MgSiAsP (I212121), P vacancy by DD-RSH-CAM (remark: further charges may be stable) -> transition level above valence band (+3/+1) 0.41 eV, transition level below conduction band (+3/+1) 1.61 eV, transition level above valence band (+1/0) 0.98 eV, transition level below conduction band (+1/0) 1.05 eV, transition level above valence band (0/-1) 1.17 eV, transition level below conduction band (0/-1) 0.86 eV
La2Al3 (Fdd2, no. 43) by r2SCAN -> unscreened plasma energy of free electrons 2.08 eV, least unscreened plasma energy over polarisations 1.60 eV, lowest plasmon 12.37 eV, plasmonic quality −ε1/ε2 at 633 nm 0.11, sunlight absorbed by an opaque piece 40 %, daylight through a 10 nm film 20 %
MgPd8 (I4/mmm, no. 139) by r2SCAN -> formation energy -0.23 eV per atom
Sr3Sn5 (Cmcm, no. 63) by HSE06 -> volume 31.7 Å³ per atom [experiment: volume 30.90 Å³/atom (diffraction)]
ScFe4Sb12 (Im-3, no. 204) by r2SCAN -> electrons per atom (filled shells, Sb 5p) 3.3, band centre from the Fermi level (filled shells, Sb 5p) -3.27 eV
Sm2Mn2Fe15 (R-3m, no. 166) by r2SCAN (remark: 4f moments left out) -> log moment slope with log volume 0.60, hydrostatic bulk modulus 126 GPa
WO3(001) covered by tetragonal HfO2(100) by r2SCAN+rVV10 -> work of separation 0.53 J/m², shortest distance across 2.25 Å, interface dipole -0.01 eV
fluorite calcium difluoride, Na–Na defect pair (Na_Ca–Na_Ca) by r2SCAN -> transition level above valence band (0/-1) 0.29 eV, transition level above valence band (-1/-2) 1.10 eV
ScGa(BO3)2 (R-3) by r2SCAN, of the electrons alone, at long wavelengths -> birefringence 0.083, refractive index 1.889
InGaZnO4 (indium gallium zinc oxide) (P2/m, no. 10), N–Li defect pair (N_O–Li_Zn), an ordered alloy by PBE0 (remark: Li_Zn–N_O(+4) has rearranged away from the named sites; Li_Zn–N_O(+4) may not be converged) -> transition level above valence band (+4/+3) 1.04 eV
C12H23NO4 (Cc, no. 9) by r2SCAN+rVV10 shifted to the HSE06 gap -> onset of direct absorption at 1 per μm 7.30 eV, theoretical onset above band gap 0.57 eV, onset of direct absorption at 10 per μm 7.60 eV, direct absorption at 589 nm 0.00 per μm, efficiency of an ideal solar cell 0.5 μm thick by direct absorption 0.0 %
CaCu3Ga2Ta2O12 (Pn-3) by r2SCAN+U -> volume 10.4 Å³ per atom
ScZrTi2N4 (P2/m, no. 10) by r2SCAN -> resistivity times mean free path along worst axis 9.33 ×10⁻¹⁶ Ω m²
non-crystalline silicon aluminum zirconium oxynitride (Si0.56Al0.22Zr0.22O1.328N0.375) by r2SCAN+rVV10 (remark: a learned potential made the glass; this method failed its lab check; its conductivities tend to be low) -> Allen-Feldman thermal conductivity (100 K) 0.412 W/(m K), Allen-Feldman thermal conductivity (150 K) 0.602 W/(m K), Allen-Feldman thermal conductivity (200 K) 0.742 W/(m K), Allen-Feldman thermal conductivity (250 K) 0.845 W/(m K), Allen-Feldman thermal conductivity (400 K) 1.03 W/(m K), Allen-Feldman thermal conductivity (500 K) 1.09 W/(m K)
MnWO4 (manganese tungsten oxide) (P2/c, no. 13) by HSE06 (remark: not the ground state) -> volume 11.6 Å³ per atom [experiment: volume 11.53 Å³/atom (diffraction)]
BaSr2Ge4 (Immm, no. 71) by r2SCAN (remark: metallic, and in good metals electrons carry most of the heat) -> bulk over shear modulus 1.40, longitudinal sound speed 4.08 km/s, transverse sound speed 2.47 km/s, mean sound speed 2.73 km/s, Debye temperature 266 K, minimum lattice thermal conductivity 0.54 W/(m K)
In2Te3 (R-3c), (10-11) surface, 6.1 Å film by r2SCAN -> surface energy 0.10 J/m²
AgAuP3 (C2/m), at 300 K by r2SCAN -> median speed (heat carriers along the worst direction) 1.4 km/s, median lifetime (heat carriers along the worst direction) 5.2 ps
ScNbSe4 (P1, no. 1) by r2SCAN+rVV10 (remark: the magnetic order is undecided) -> net magnetic moment 0.05 μB per atom
BiMgO3 (Pnma) by r2SCAN -> formation energy -1.77 eV per atom
C17H15NO4 (P1, no. 1) by HSE06 -> theoretical least direct gap 3.52 eV, theoretical band gap with spin-orbit coupling 3.50 eV
tetragonal SiS2 (I-42d) by HSE06 -> theoretical band gap 4.03 eV
In3GaAl8Sb12 (P1, no. 1), (-114)-oriented surface by r2SCAN -> surface energy 0.58 J/m²
MgNiAl4 (Cmcm, no. 63) by r2SCAN -> field gradient Vzz (Mg) 1.70 ×10²¹ V/m², field gradient's asymmetry (Mg) 0.41, quadrupole coupling size (Mg) 8.18 MHz, highest NQR line (Mg) 2.38 MHz, field gradient Vzz (Ni) 1.52 ×10²¹ V/m², field gradient's asymmetry (Ni) 0.02
ScNbCo2 (P4/mmm, no. 123) by r2SCAN -> nearest neighbours (Nb–Co) 2.63 Å, nearest neighbours (Sc–Co) 2.77 Å
TaVO5 (P21/c, no. 14), vanadium-on-Ta antisite defect, site 4e at 0.06 0.25 0.36, in the growth that favours it most by r2SCAN with HSE06 band edges -> formation energy with Fermi level at valence band top (charge +3) -2.57 eV, formation energy with Fermi level at valence band top (charge 0) 0.58 eV, formation energy with Fermi level at valence band top (charge -1) 3.18 eV, formation energy with Fermi level at valence band top (charge -2) 6.19 eV
Y2OS2 (P21/c, no. 14), electrons as charge carriers by r2SCAN+SOC -> Seebeck coefficient at 900 K (doping 1e+18 per cm³) -792 μV/K, Seebeck coefficient at 900 K (doping 1e+19 per cm³) -593 μV/K, Seebeck coefficient at 900 K (doping 1e+20 per cm³) -395 μV/K, Seebeck coefficient at 900 K (doping 1e+21 per cm³) -195 μV/K
Co5Ni3Fe2 (Amm2) by SevenNet-0 (machine-learned potential) (remark: without LO-TO splitting) -> highest zone-center phonon frequency 305 cm⁻¹
FeHfBr6 (C2/c) by r2SCAN+U+rVV10 shifted to the HSE06 gap -> refractive index at 589 nm (at 16° from c) 2.10, refractive index at 589 nm (at 16° from a) 2.15, refractive index at 589 nm (along b) 2.16
C4H17N2O12P3Zn2 (Pc, no. 7) by r2SCAN+rVV10 shifted to the HSE06 gap -> refractive index at 589 nm (at 8° from c) 1.57, refractive index at 589 nm (along b) 1.58, refractive index at 589 nm (nearly perpendicular to the bc plane) 1.60
Na2ZnGe2Se6 (I4/mcm, no. 140) by r2SCAN+rVV10 -> elastic constant (C11) 30.9 GPa, elastic constant (C12) 17.6 GPa, elastic constant (C13) 7.6 GPa, elastic constant (C33) 83.3 GPa, elastic constant (C44) 9.5 GPa, elastic constant (C66) 17.1 GPa
F-43m SiGe(110) on Fd-3m Ge(110) by r2SCAN+rVV10 -> work of separation 2.87 J/m², shortest distance across 2.40 Å, interface dipole 0.0213 eV